Computed values

BiCa2Pd2 in No. 15; r²SCAN; formation energy: -0.79 eV per atom
LiPd2H2 in I4/mmm; r²SCAN; formation energy: -0.28 eV per atom
LiO2Sb in No. 15; optB86b-vdW; formation energy: -1.68 eV per atom
N4Y2Zn3 in No. 156; r²SCAN; formation energy: -0.92 eV per atom
B6LaTcV in No. 44; r²SCAN; formation energy: -0.60 eV per atom
GeP (germanium phosphide) in No. 65; r²SCAN+D4; formation energy: 0.23 eV per atom [measured: GeP (C2/m): formation enthalpy -24.3 kJ/mol (relative to white phosphorus, at 298 K, from the dissociation pressure)]
Li2MgS4Si in No. 31; r²SCAN+rVV10; formation energy: -1.34 eV per atom
CaBeF4 (calcium fluoroberyllate) in No. 63; r²SCAN; formation energy: -3.89 eV per atom
HfLi2MgO4 in No. 10; r²SCAN; formation energy: -2.94 eV per atom
ordered MgTe0.5Se0.5 in No. 155; HSE06+D3; formation energy: -0.99 eV per atom
TeCl in C2/m; r²SCAN+D4; formation energy: -0.47 eV per atom
BCLi2 in No. 187; r²SCAN; formation energy: -0.31 eV per atom
Mn2BeB2 in Cmcm; r²SCAN; formation energy: -0.22 eV per atom
stannite-type Cu2HgSiTe4; HSEsol; formation energy: -0.23 eV per atom
Al2BaTe4 in No. 97; r²SCAN; formation energy: -1.07 eV per atom
AsRbS2Y2 in No. 164; r²SCAN; formation energy: -2.04 eV per atom
Li5Pb6 in Immm; GGA-PBE; formation energy: -0.22 eV per atom
A15 AlMo3; PET-OMat-S (machine-learned potential); formation energy: -0.21 eV per atom
CsF12LaPb4 in No. 5; r²SCAN; formation energy: -3.01 eV per atom
elpasolite cesium lithium yttrium chloride in No. 225; PBE0; formation energy: -2.31 eV per atom
CsCuS4 in C2/c; r²SCAN; formation energy: -0.53 eV per atom
Co2K2O9W2 in No. 139; r²SCAN; formation energy: -1.95 eV per atom
AlCs2LiP2 in No. 115; r²SCAN+rVV10; formation energy: -0.71 eV per atom
BaB4N4Te in P21/m; r²SCAN+rVV10; formation energy: -1.49 eV per atom